Computed values

We ran LDA on rutile SnO2 and found that its cell parameter a is 4.723 Å and its c-axis lattice parameter is 3.190 Å. Experiment gives it a = 4.735 Å (rutile).
We ran r²SCAN on ordered K1.5Na0.5N2Cl [Cm] and found that its cell parameter a is 14.56 Å, its unit-cell edge length b is 4.102 Å, its c-axis lattice parameter is 7.312 Å, its density is 2.041 g/cm^3, its mean nearest-neighbour distance is 2.104 Å and its β angle of the conventional unit cell is 95.38 °.
We ran PBEsol on Hf3Rh2Co [P4/mmm] and found that its cell parameter a is 3.134 Å and its c-axis lattice parameter is 9.926 Å.
When VCu3O6 [Cmc21] is calculated with r²SCAN, the cell parameter a is 7.927 Å, the unit-cell edge length b is 11.88 Å, the c-axis lattice parameter is 5.306 Å, the density is 4.487 g/cm^3, the mean nearest-neighbour distance is 1.781 Å and the shortest interatomic contact is 1.660 Å.
We ran r2SCAN+D3(BJ) on W2N3 [P63/mmc] and found that its cell parameter a is 2.888 Å, its c-axis lattice parameter is 15.38 Å, its density is 12.24 g/cm^3, its mean nearest-neighbour distance is 2.045 Å, its minimum first-shell distance around W is 2.002 Å and its longest W–X distance (X = first-shell neighbor) is 2.215 Å. When it is measured, a = 2.89, c = 15.286 Å.
When ordered Cd0.5Hg0.5C2N2S2 [P1] is calculated with r²SCAN, the cell parameter a is 4.240 Å, the unit-cell edge length b is 8.489 Å and the c-axis lattice parameter is 8.489 Å.
We ran r²SCAN on Sn substituting for Pt in HfPtSi [Pnma] (1 in 8) and found that its cell parameter a is 6.578 Å, its unit-cell edge length b is 3.923 Å, its c-axis lattice parameter is 7.602 Å, its mean distance between the dopant and its 12 nearest neighbours is 2.904 Å and its lattice volume change on a per-atom basis is 2.162 %.
We ran r²SCAN on Ni4Zn3Al [I4/mmm] (at p = 2.5 GPa) and found that its cell parameter a is 3.772 Å, its c-axis lattice parameter is 12.87 Å, its density is 8.303 g/cm^3, its mean nearest-neighbour distance is 2.472 Å, its minimum first-shell distance around Al is 2.468 Å and its longest Al–X distance (X = first-shell neighbor) is 2.667 Å.
We ran r²SCAN on a Nb_Cu center (site 1 of 2) in Cu3PSe4 [Pmn21] (1 in every 12 substituted) and found that its cell parameter a is 7.771 Å, its unit-cell edge length b is 6.636 Å, its c-axis lattice parameter is 6.571 Å, its mean distance between the dopant and its 4 nearest neighbours is 2.440 Å and its lattice volume change on a per-atom basis is 3.813 %.
When SnSe2 [P21/c] is calculated with r2SCAN+D3(BJ), the cell parameter a is 6.343 Å, the unit-cell edge length b is 18.57 Å, the c-axis lattice parameter is 6.585 Å, the density is 4.800 g/cm^3, the mean nearest-neighbour distance is 2.549 Å and the β angle of the conventional unit cell is 99.15 °. Experimentally, SnSe2 (trigonal, P-3m1) has a density of 6.01 g/cm³.
We ran r²SCAN on OsO4 [C2/c] and found that its cell parameter a is 9.418 Å, its unit-cell edge length b is 4.473 Å, its c-axis lattice parameter is 8.562 Å and its unit-cell angle β is 116.48 °.
When SnSb2Te4 [R-3m] ((0001) in-plane biaxial strain of -2.4%) is calculated with r2SCAN+rVV10, the cell parameter a is 4.229 Å, the c-axis lattice parameter is 43.25 Å, the density is 6.491 g/cm^3, the mean nearest-neighbour distance is 3.030 Å, the minimum first-shell distance around Sn is 3.105 Å and the longest Sn–X distance (X = first-shell neighbor) is 3.105 Å. When unstrained SnSb2Te4 (trigonal, R-3m) is measured, a = 4.298, c = 41.57 Å and the density is 6.493 g/cm³ (calculated from lattice parameters).
When CuSi2P3 [Imm2] (-3% biaxial strain in the (100) plane) is calculated with r²SCAN, the cell parameter a is 3.757 Å, the unit-cell edge length b is 10.69 Å, the c-axis lattice parameter is 5.111 Å, the density is 3.440 g/cm^3, the mean nearest-neighbour distance is 2.199 Å and the minimum first-shell distance around Cu is 2.223 Å.
We ran B3LYP on FeSb2O4 [P42/mbc] and found that its cell parameter a is 8.862 Å and its c-axis lattice parameter is 6.019 Å. When FeSb2O4 (P42/mbc) is measured, a = 8.618, c = 5.923 Å (schafarzikite, synthetic).
We ran PBE+D3 on chalcopyrite ZnGeP2 [I-42d] and found that its cell parameter a is 5.431 Å and its c-axis lattice parameter is 10.711 Å. As measured, it has a = 5.465 Å.
When Zr3TeS5 [P31m] is calculated with r2SCAN+D3(BJ), the cell parameter a is 6.444 Å, the c-axis lattice parameter is 6.175 Å, the density is 4.199 g/cm^3 and the mean nearest-neighbour distance is 2.593 Å.